{"formula": "C7H8N2O8", "sg": "P-1", "xc": "r2SCAN+rVV10", "hole effective mass at 11° from the b axis [mₑ]": 5.2, "hole effective mass at 16° from [10−1] [mₑ]": 12, "hole effective mass at 34° from [111] [mₑ]": 48}
{"formula": "MoNi2Pt2", "sg": "C2/m", "xc": "r2SCAN", "total magnetic moment per atom [Bohr magnetons per atom]": 0.0}
{"formula": "InNi2Zr2", "sg": "P42/mnm", "xc": "r2SCAN", "N(EF) [per eV per atom]": 0.57}
{"formula": "Y2AuGa", "sg": "P21/m", "xc": "r2SCAN", "imaginary part of the interband dielectric function at 3 eV": 6.1, "imaginary part of the interband dielectric function at 5 eV": 8.6}
{"formula": "Ti4Ga2CO", "sg": "P-3m1", "xc": "r2SCAN", "EFG tensor eigenvalue Vzz for O [×10²¹ V/m²]": -0.88, "O-site field-gradient asymmetry parameter": 0.00, "O quadrupolar coupling magnitude [MHz]": 0.546, "highest-frequency O NQR line [MHz]": 0.164}
{"formula": "C6H11AuCl2S3", "sg": "P212121", "xc": "optB88-vdW", "mh* (harmonic average over directions) [mₑ]": 5.169}
{"formula": "Fe13Ni", "sg": "Amm2", "case": "-0.75% biaxial strain in the (100) plane", "xc": "r2SCAN", "remark": "doubtful: it relaxed to a cell whose proportions differ from the given one's by over 8%", "atomic volume [Å³/atom]": 12}
{"formula": "hcp Co", "sg": "P63/mmc", "case": "+3% shear strain between [1-100] and [0001]", "xc": "PBEsol+SOC", "N(E) within ~0.2 eV of EF [states/eV per atom]": 0.872, "maximum site-projected spin moment [μB]": 1.582, "max. abs. orbital moment on a single atom [μB]": 0.068, "measured": "unstrained Co (P63/mmc): ordered moment 1.71 μB (powder, for Co)"}